DFT-r2SCAN gives hexagonal Al4Ga2Ba3 (P-6m2) a mean Bader basin volume (Ba) of 30.5 Å³, a mean Bader basin volume (Ga) of 33.4 Å³ and a mean Bader basin volume (Al) of 29.1 Å³.
DFT-r2SCAN gives monoclinic GaAg6Mg3 (P21/m) a resistivity times mean free path along worst axis of 17.3 ×10⁻¹⁶ Ω m².
HSE06 with spin–orbit coupling gives electrons in CaP (P-62m) a Seebeck coefficient at 300 K (doping 1e+18 per cm³) of -460 μV/K, a Seebeck coefficient at 300 K (doping 1e+19 per cm³) of -268 μV/K, a Seebeck coefficient at 300 K (doping 1e+20 per cm³) of -121 μV/K and a Seebeck coefficient at 300 K (doping 1e+21 per cm³) of -53 μV/K.
DFT-r2SCAN gives orthorhombic NiZr3O (Cmcm) (+1% isotropic strain within the (001) plane) (remark: without LO-TO splitting) a highest zone-center phonon frequency of 403 cm-1.
r²SCAN+rVV10 with HSE06 band edges predicts that a H_{i} center in monoclinic TiHf2S6 (C2/m) (Δμ at the growth limit of lowest defect ΔH_f) (remark: further charges may be stable) has a formation energy with Fermi level at valence band top (charge +1) of -0.12 eV, a formation energy with Fermi level at valence band top (charge 0) of 1.04 eV and a formation energy with Fermi level at valence band top (charge -1) of 2.95 eV.
DFT-r2SCAN gives monoclinic Ti2Sc2O7 (C2/m) an elastic constant (C44) of 43.1 GPa, an elastic constant (C55) of 61.5 GPa, an elastic constant (C66) of 54.9 GPa, an elastic constant (C15) of -5.0 GPa, an elastic constant (C25) of 26.9 GPa and an elastic constant (C35) of -2.2 GPa.
r²SCAN with HSE06 band edges gives a H_{i} center in orthorhombic AlInN2 (Pna21) (Δμ at the growth limit of lowest defect ΔH_f) a formation energy with Fermi level in mid gap of 0.84 eV.
BLYP gives trigonal IrCs2F6 (P-3m1) a net magnetic moment of 0.1 μB/atom.
r²SCAN+U predicts that triclinic AgNiO4 (P-1) (remark: metallic, and in good metals electrons carry most of the heat) has a bulk over shear modulus of 2.79, a longitudinal sound speed of 5.68 km/s, a transverse sound speed of 2.79 km/s, a mean sound speed of 3.14 km/s, a Debye temperature of 423 K and a minimum lattice thermal conductivity of 1.3 W/(m K).
DFT-r2SCAN gives orthorhombic Ga9Zn2La3 (Immm) a formation energy of -0.6 eV/atom.
r²SCAN with spin–orbit coupling gives holes in CsSmS2 (P63/mmc) a highest power factor over relaxation time (300 K) of 7.6 ×10¹⁰ W/(m K² s), a highest power factor over relaxation time (600 K) of 21 ×10¹⁰ W/(m K² s) and a highest power factor over relaxation time (900 K) of 37 ×10¹⁰ W/(m K² s).
r²SCAN+U+rVV10 gives Fr2CrI6 (Fm-3m) a volume of 41 Å³/atom.
DFT-r2SCAN predicts that orthorhombic SiO2 (Pnma) has a shear modulus of 71 GPa and a Young's modulus of 140 GPa. As measured, SiO2 (P3121) has a shear modulus of 44.3 GPa (295 K, Voigt-Reuss-Hill average of measured elastic constants). As measured, SiO2 (amorphous) has a Young's modulus of 70 GPa (293 K).
r²SCAN+rVV10 gives the cubic PbS(110)/cubic LaAlO3(110) interface a work of separation of 0.66 J/m², a shortest distance across of 2.34 Å and an interface dipole of -0.58 eV.
DFT-HSE06 gives Y on Al's site next to a vacancy of O in α-Al2O3 (R-3c) a transition level above valence band (+2/+1) of 3.35 eV, a transition level below conduction band (+2/+1) of 4.75 eV, a transition level above valence band (+1/0) of 4.29 eV, a transition level below conduction band (+1/0) of 3.81 eV, a transition level above valence band (0/-1) of 6.92 eV and a transition level below conduction band (0/-1) of 1.18 eV.
r²SCAN+rVV10 predicts that orthorhombic NpAgFrSe3 (Cmcm) has a hole mass (along a) of 1.1 m_e, a hole mass (along c) of 3.2 m_e and a hole mass (along b) of 27 m_e.